crystal & space group & case & method & result & lab value \\
\hline
copper(II) fluoride & P2$_1$/c, No. 14 & - & DFT-r2SCAN & largest atom-resolved magnetic moment 0.76 μB; μ$_{0M}$ 0.00 T; magnetic energy difference ΔE = E$_{other}$ − E$_{FM}$ (lowest-energy other order) -14 meV per magnetic atom & CuF2 (monoclinic distorted rutile, P21/c): ordered moment = 0.75 μB (for Cu, neutron powder diffraction) \\
LuHg & Pm$\bar{3}$m, No. 221 & with the lattice vectors of LuAu & DFT-PBEsol & average nearest-neighbor distance ⟨d$_{NN}$⟩ 3.011 angstrom; average nearest-neighbor distance at the 8-coordinate Hg site 3.011 angstrom & - \\
rock-salt NaF & Fm-3m & - & DFT-PBEsol & volume 12.4 A^3/atom & volume = 12.44 Å³/atom (303 K, diffraction) \\
CsCdSb & P-6m2 & - & r²SCAN+rVV10 & net magnetization 0.00 Bohr magnetons per atom & - \\